DFT results

GGA-PBEsol run on Mg2ScCu (I4/mmm) finished: second-order elastic constant C33 = 69.14 GPa, second-order elastic constant C44 = 45.70 GPa, ν (Hill average) = 0.272, longitudinal sound velocity vl (polycrystalline) = 5.372 km/s, transverse elastic wave velocity in the polycrystal = 3.005 km/s, Debye temperature ΘD from the average sound velocity = 372.3 K
GGA-PBEsol run on ZrPd2Sn (P63/mmc) finished: second-order elastic constant C33 = 247.1 GPa, second-order elastic constant C44 = 45.93 GPa, ν (Hill average) = 0.346, longitudinal sound velocity vl (polycrystalline) = 4.890 km/s, transverse elastic wave velocity in the polycrystal = 2.370 km/s, Debye temperature ΘD from the average sound velocity = 301.6 K; vs observed: ZrPd2Sn (I4/mmm): Debye temperature 197 K (polycrystal, calorimetric, T³ term of the low-temperature specific heat)
r²SCAN run on Ti6CoCu (I4/mmm) finished: second-order elastic constant C33 = 164.8 GPa, second-order elastic constant C44 = 78.66 GPa, ν (Hill average) = 0.310, longitudinal sound velocity vl (polycrystalline) = 6.181 km/s, transverse elastic wave velocity in the polycrystal = 3.241 km/s, Debye temperature ΘD from the average sound velocity = 435.2 K
LDA run on Si2ON2 (Cmc21) finished: second-order elastic constant C33 = 315 GPa, second-order elastic constant C44 = 136 GPa, second-order elastic constant C66 = 73.9 GPa
vdW-DF3-opt2 run on cubic CdS (F-43m) finished: second-order elastic constant C33 = 70.1 GPa, second-order elastic constant C44 = 24.1 GPa, second-order elastic constant C66 = 24.1 GPa
GGA-PBEsol run on Mg4ZrAg5 (P4/mmm) finished: second-order elastic constant C33 = 95.67 GPa, second-order elastic constant C44 = 64.65 GPa, ν (Hill average) = 0.310, longitudinal sound velocity vl (polycrystalline) = 4.331 km/s, transverse elastic wave velocity in the polycrystal = 2.273 km/s, Debye temperature ΘD from the average sound velocity = 289.1 K
PBE0 run on B2 YMg (Pm-3m) finished: second-order elastic constant C33 = 62.3 GPa, second-order elastic constant C44 = 46.7 GPa, second-order elastic constant C66 = 46.7 GPa; vs observed: C44 39 GPa
LAK run on galena (PbS) (Fm-3m) finished: second-order elastic constant C33 = 117 GPa, second-order elastic constant C44 = 21.1 GPa, second-order elastic constant C66 = 21.1 GPa; vs observed: C44 23 GPa (300 K)
GGA-PBEsol run on Na4WO5 (I4) finished: second-order elastic constant C33 = 45.96 GPa, second-order elastic constant C44 = 40.61 GPa, ν (Hill average) = 0.243, longitudinal sound velocity vl (polycrystalline) = 4.160 km/s, transverse elastic wave velocity in the polycrystal = 2.425 km/s, Debye temperature ΘD from the average sound velocity = 344.4 K
HSE06 run on HfZrTi2Ni2Ru2 (P-4m2) finished: second-order elastic constant C33 = 222.4 GPa, second-order elastic constant C44 = 52.09 GPa, ν (Hill average) = 0.390, longitudinal sound velocity vl (polycrystalline) = 5.121 km/s, transverse elastic wave velocity in the polycrystal = 2.172 km/s, Debye temperature ΘD from the average sound velocity = 294.6 K
LDA run on zinc-blende InAs finished: second-order elastic constant C33 = 84.3 GPa, second-order elastic constant C44 = 37.9 GPa, second-order elastic constant C66 = 37.9 GPa; vs observed: C44 39.59 GPa (single crystal, 293 K)
rVV10 run on EuO (Fm-3m) finished: second-order elastic constant C33 = 218 GPa, second-order elastic constant C44 = 54.5 GPa, second-order elastic constant C66 = 54.5 GPa; vs observed: C44 54.2 GPa (single crystal, 78 K, ultrasonic velocities)
r²SCAN run on ZrNbC2 (P-3m1) finished: second-order elastic constant C33 = 512.4 GPa, second-order elastic constant C44 = 213.4 GPa, ν (Hill average) = 0.203, longitudinal sound velocity vl (polycrystalline) = 8.654 km/s, transverse elastic wave velocity in the polycrystal = 5.283 km/s, Debye temperature ΘD from the average sound velocity = 756.3 K
HSE06 run on fluorapatite (Ca5(PO4)3F) finished: second-order elastic constant C33 = 181 GPa, second-order elastic constant C44 = 34.5 GPa, second-order elastic constant C66 = 49.3 GPa; vs observed: C33 180.5 GPa (fluorapatite, single crystal, 298 K), C44 42.75 GPa (ultrasonic), C66 49.5 GPa (fluorapatite, single crystal, 298 K, natural crystal, ultrasonic pulse superposition)
GGA-PBEsol run on Sc4Ag2LiAl (R-3m) finished: second-order elastic constant C33 = 138.6 GPa, second-order elastic constant C44 = 28.85 GPa, ν (Hill average) = 0.308, longitudinal sound velocity vl (polycrystalline) = 5.045 km/s, transverse elastic wave velocity in the polycrystal = 2.657 km/s, Debye temperature ΘD from the average sound velocity = 328.7 K
N12 run on HfNiSi (P4/nmm) finished: second-order elastic constant C33 = 329.9 GPa, second-order elastic constant C44 = 106.8 GPa, ν (Hill average) = 0.270, longitudinal sound velocity vl (polycrystalline) = 5.653 km/s, transverse elastic wave velocity in the polycrystal = 3.175 km/s, Debye temperature ΘD from the average sound velocity = 431.5 K